Computed values

Measurements on unstrained BaCO3 (Pnma) find a volume of 15.19 Å³/atom (diffraction). HSEsol predicts that barium carbonate (BaCO3) (R3m) ((0001) biaxial strain, ε = +1%) has a volume per atom of 14.6 Å³/atom.